First-principles data

alpha-Al2O3 [R-3c], holes by HSE06 + SOC => highest power factor over relaxation time (300 K) 24 ×10¹⁰ W/(m K² s), highest power factor over relaxation time (600 K) 49 ×10¹⁰ W/(m K² s), highest power factor over relaxation time (900 K) 63 ×10¹⁰ W/(m K² s)
zinc-blende BN, H diffusing interstitially, q = -1 by r2SCAN (remark: this method missed its lab check) => migration barrier (in all three dimensions) 1.38 eV
Ba4MgU3O12 [C2/m] by HSE06 => calculated band gap 1.75 eV
Cs2Mg2BiSb [P4mm] by r2SCAN+rVV10 => energy above hull 1 meV/atom, cohesive energy 2.45 eV/atom, density 4.88 g/cm³, formation energy with spin-orbit coupling -0.688 eV/atom
TiFe2Co2Au [Imm2] by MVS (remark: doubtful) => density of states within about 0.2 eV of the Fermi level 0.606 states/eV per atom, spin polarisation near the Fermi level -34.66 %, largest spin moment on one atom 2.786 μB
Ni2Sn [Pmmn] by LDA (VWN) => density of states within about 0.2 eV of the Fermi level 0.466 states/eV per atom
amorphous Si4N2O5, Ta_Si defect, site average by HSE06 (remark: this method missed its lab check in oxides; a learned potential made the glass; HSE06 spreads holes too much in silica) => vertical level above valence band (charge +1 to 0) 4.32 eV, vertical level below conduction band (charge +1 to 0) 1.14 eV, vertical level above valence band (charge 0 to +1) 1.77 eV, vertical level below conduction band (charge 0 to +1) 3.68 eV, vertical level above valence band (charge -1 to 0) 1.21 eV, vertical level below conduction band (charge -1 to 0) 4.24 eV
CaWSe2O2 [I41] by r2SCAN => hole mass (harmonic mean over directions) 1.214 m_e, highest zone-centre vibration of the computed cell 865.0 cm⁻¹
MgTe [I4_1md] by HSE06 => calculated band gap 1.93 eV; vs observed: MgTe (F-43m): band gap 3.67 eV (2 K)
LaPd3Ga9 [C2/m] by r2SCAN => plasma frequency 4.31 eV, rms Fermi velocity 5.99 ×10⁵ m/s, resistivity times mean free path 17.5 ×10⁻¹⁶ Ω m², lowest plasma frequency 4.13 eV, highest plasma frequency 4.62 eV, resistivity times mean free path along best axis 15.5 ×10⁻¹⁶ Ω m²
Y4GaTeS2 [P2/m] by r2SCAN => bulk modulus 74 GPa
chalcomenite (CuSeO3·2H2O) by r2SCAN => energy above hull 0.0 meV/atom, cohesive energy 3.66 eV/atom, density 3.37 g/cm³; vs observed: density 3.31 g/cm³ (orthorhombic, 298 K)
BeSe(110) (F-43m) on a ZnS(110) (F-43m) substrate by r2SCAN+rVV10 => work of separation 1.44 J/m², shortest distance across 2.09 Å, interface dipole 0.182 eV
Fe9Co4 [I4/m] by r2SCAN => bulk modulus 193 GPa
Ba2Zn2ClF7 [P21/m] by r2SCAN => mean Bader charge (Ba) 1.73 e, mean Bader charge (Zn) 1.47 e, mean Bader charge (Cl) -0.74 e, mean Bader charge (F) -0.81 e
full-Heusler Co2MnAl, T/K = 300 by r2SCAN => median free path (heat carriers) 51 nm, median speed (heat carriers) 3.5 km/s, median lifetime (heat carriers) 14 ps
Ni2CoSb [P4/mmm] by r2SCAN => energy of formation 0.01 eV/atom
K3Ag2MgF9 [P4/mmm] by r2SCAN => daylight through a 10 nm film 96 %, width of hyperbolic range 0.21 eV, mean interband ε2 from 800 to 2500 nm 5.5
Fe3Ni(103) [P4/mmm] by r2SCAN => surface energy 2.55 J/m2
TiSe5 [Cmcm] by r2SCAN => transmittance of daylight through a film 10 nm thick 40 %, plasmonic quality −ε1/ε2 at 633 nm 0.12, reflectance at 633 nm 52 %, contrast of the reflectance between polarisations at 633 nm 32 points
BiPdIrO6 [P4_2nm] by HSE06 => sizes of the largest moments within atomic spheres (Ir) 0.54 μB, sizes of the largest moments within atomic spheres (Pd) 0.24 μB, sizes of the largest moments within atomic spheres (O) 0.15 μB
LiSr2AgO4 [P4/mmm], -3% axial strain in the [001] direction by AM05 => volume 13.6 Å³/atom
orthorhombic GdAlO3 by PBE+D3 => bulk modulus 192 GPa; vs observed: bulk modulus 203 GPa (perovskite, isotropic aggregate)
Pt2GaCrO8 [Cmmm], T/K = 600 by r2SCAN => cubic forces at classical thermal displacements percent of harmonic 16, four phonon percent of heat carrying phonons scattering 9, tunnelling percent of conductivity 3